First-principles data

orthorhombic FeNbO4 (F222) was studied in PBEsol, where its cell parameter a equals 5.416 Å, its unit-cell edge length b equals 5.418 Å, its c equals 9.911 Å, its ρ equals 4.859 g/cm³ and its average nearest-neighbor distance ⟨dNN⟩ equals 1.963 Å.

Within r2SCAN, breithauptite (NiSb) (pressurized to 20 GPa) (remark: without LO-TO splitting) is found to have a maximum zone-center phonon frequency (no LO-TO splitting) of 336 cm⁻¹.

Within r2SCAN+rVV10, tetragonal EuMnSbF (P4/nmm) is found to have a ΔHf of -2.0 eV per atom.

cubic CsRb2As (Fm-3m) was studied in r2SCAN, where its average volume per atom equals 39 Å3/atom.

Within PBE, rhombohedral Cs2NaTiF6 (R-3m) is found to have a maximum local moment m_max of 0.70 μ_B, a μ_0M_s of 0.06 T and an energy advantage of parallel spin alignment over the best alternative arrangement of 0.0 meV per magnetic atom.

PrRu2B2 (Fddd) was studied in PBE, where its ρ equals 8.03 g/cm³, its ΔE vs. competing phases equals -64 meV/atom and its DOS at the Fermi level equals 0.46 per eV per atom.

tetragonal ScZrN2 (I41/amd) was studied in r2SCAN, where its electrical resistivity at 300 K equals 13 μΩ·cm.

Within MS2, orthorhombic ordered Ge0.5Sn0.5O2 (Cmmm) is found to have a computed smallest direct gap of 1.299 eV.

Within r2SCAN, Na2PdP (R3m) is found to have a ρ of 3.97 g/cm³, a cohesive energy (E_coh) of 2.86 eV per atom and a DOS at the Fermi level of 0.35 per eV per atom.

Within PBE, F–Si(O)–Si–H dimers at −1% strain is found to have a steric and strain contribution to the energy of 0.96 eV per dimer and an ionization potential of 5.68 eV.

cubic Mg3SbBr3 (Pm-3m) was studied in r2SCAN+rVV10, where its ρ equals 4.00 g/cm³, its ΔE vs. competing phases equals 95 meV/atom and its cohesive energy (E_coh) equals 2.99 eV per atom.

The (001) surface of Co2GeSi (P21) (9.1 Å film) was studied in PBEsol (remark: doubtful: it includes the strain energy of another functional's geometry), where its surface energy γ equals 2.2 J m⁻².

hexagonal NaSnAs (P63mc) was studied in the Wannier-Mott model (on r2SCAN's masses and permittivity), where its exciton Bohr radius (Wannier-Mott model) equals 78.0 Å and its exciton binding energy in the hydrogenic Wannier model equals 0.009 eV.

Within r2SCAN, BaSrAgRuO5 (Pmmm) is found to have a maximum local moment m_max of 1.40 μ_B, a μ_0M_s of 0.00 T and an energy advantage of parallel spin alignment over the best alternative arrangement of -145 meV per magnetic atom.

ZrVC (R3m) was studied in SevenNet-l3i5 (machine-learned potential), where its single-crystal elastic constant C44 equals 25.51 GPa, its ν_VRH equals 0.359, its isotropic aggregate VP equals 5.920 km/s, its transverse sound velocity vt of the polycrystalline aggregate equals 2.779 km/s and its Debye temperature from elastic constants equals 386.7 K.

tetragonal BaCrHO2 (P4/mmm) was studied in r2SCAN, where its maximum local moment m_max equals 2.26 μ_B, its μ_0M_s equals 0.00 T and its energy advantage of parallel spin alignment over the best alternative arrangement equals -132 meV per magnetic atom.

Within r2SCAN+rVV10, Na2Tl10O5Cl2 (P2/m) is found to have a ΔHf of -0.9 eV per atom.

Within r2SCAN+rVV10, Sr2Si2I (P63/mmc) is found to have a ρ of 4.21 g/cm³, a ΔE vs. competing phases of 36 meV/atom, a cohesive energy (E_coh) of 3.90 eV per atom and a DOS at the Fermi level of 0.35 per eV per atom.

Within PBE, the (100) orthorhombic CaMg surface (Cmmm) (3.9 Å thick film) is found to have a computed band-gap energy of 0.0 eV.

Lu2Ge2O7 (C2/m) was studied in PBE, where its average volume per atom equals 14 Å3/atom. Measurements on Lu2Ge2O7 (P41212) find a volume of 12.57 Å³/atom (diffraction).

Within HSE06 with spin-orbit coupling, tetragonal TlAlS2 (I-4m2) is found to have a computed band-gap energy of 1.9 eV.

orthorhombic PdCl2 (Cmcm) was studied in r2SCAN+rVV10, where its average volume per atom equals 23 Å3/atom. In experiments on PdCl2 (Pnnm), the volume is 23.33 Å³/atom (diffraction).

Bi3S4 (P21/m) was studied in r2SCAN, where its ρ equals 6.42 g/cm³, its ΔE vs. competing phases equals 115 meV/atom, its cohesive energy (E_coh) equals 2.96 eV per atom and its DOS at the Fermi level equals 0.27 per eV per atom.

La2Cu2SeS3 (P21) (no spin) was studied in PBE, where its ΔHf equals -1.4 eV per atom.

Within r2SCAN, trigonal TbCuTe2 (P3m1) is found to have a ρ of 7.02 g/cm³ and a ΔE vs. competing phases of 26 meV/atom.

Within r2SCAN, Ca6GaSiN2 (P4/mmm) is found to have a maximum local moment m_max of 0.73 μ_B, a μ_0M_s of 0.00 T, a spin polarization ratio at the Fermi energy (absolute value) of 0.0 % and an energy advantage of parallel spin alignment over the best alternative arrangement of -77.7 meV per magnetic atom.

Within r2SCAN+rVV10, trigonal K4Hg3Sn3F18 (P-3) is found to have an average volume per atom of 17 Å3/atom.

NaCaAs (P-62m) was studied in r2SCAN, where its computed direct band gap equals 1.50 eV.

Within r2SCAN, rhombohedral NiTi3S6 (R-3) is found to have a maximum local moment m_max of 0.94 μ_B, a μ_0M_s of 0.02 T, a spin polarization ratio at the Fermi energy (absolute value) of 57 % and an energy advantage of parallel spin alignment over the best alternative arrangement of 13 meV per magnetic atom.

Within r2SCAN+rVV10, inverse spinel MgIn2S4 (Imma) is found to have an average volume per atom of 22 Å3/atom. As measured, MgIn2S4 (Fd-3m) has a volume of 21.80 Å³/atom (diffraction).

trigonal TiTaCN (P3m1) was studied in WC, where its average DOS within approximately ±0.2 eV of the Fermi level equals 0.270 states/eV per atom and its average electron speed at the Fermi level equals 4.365 10⁵ m/s.

orthorhombic Ba2Si (Pnma) was studied in r2SCAN, where its ρ equals 4.34 g/cm³, its ΔE vs. competing phases equals -41 meV/atom and its cohesive energy (E_coh) equals 3.36 eV per atom.